Simulation summary

Q: What does DFT (r2SCAN) give for YVO4 (space group I41/amd) (remark: without LO-TO splitting)?
A: The ω_max(Γ) is 914 1/cm.
When YVO4 (I41/amd) is measured, the highest zone-centre phonon is 891.1 cm⁻¹ (Raman).

Q: What does r2SCAN+rVV10 give for TmTlSe2 (space group R-3m) (remark: without LO-TO splitting)?
A: The ω_max(Γ) is 171 1/cm.

Task: estimate the DFT (r2SCAN) result for MoP2 (space group C2/m) ((001)-plane biaxial strain: +3%, cell clamped out of plane) (remark: without LO-TO splitting).
Answer: ω_max(Γ) 412 1/cm

Q: What does DFT (r2SCAN) give for half-Heusler PtTiGe (space group F-43m) (ε_[110] = -0.75%, uniaxial) (remark: without LO-TO splitting)?
A: The ω_max(Γ) is 252 1/cm.

Task: estimate the DFT-PBEsol result for In5P2As3 (space group I-4m2) (on the lattice of In5P2Sb3) (remark: without LO-TO splitting).
Answer: ω_max(Γ) 267 1/cm

Task: estimate the SevenNet-l3i5 (machine-learned potential) result for Ag5SbO4Te (space group P4/nmm) (remark: without LO-TO splitting).
Answer: ω_max(Γ) 662 1/cm

Q: What does PET-OMat-S (machine-learned potential) give for NaLiAu2Pb2Te4 (space group P2) (-2% uniaxial strain along [100]) (remark: without LO-TO splitting)?
A: The ω_max(Γ) is 192 1/cm.

Q: What does SevenNet-0 (machine-learned potential) give for AgNi3Co2 (space group P4/mmm) (ε_biax = +0.75% in the (001) plane) (remark: without LO-TO splitting)?
A: The ω_max(Γ) is 266 1/cm.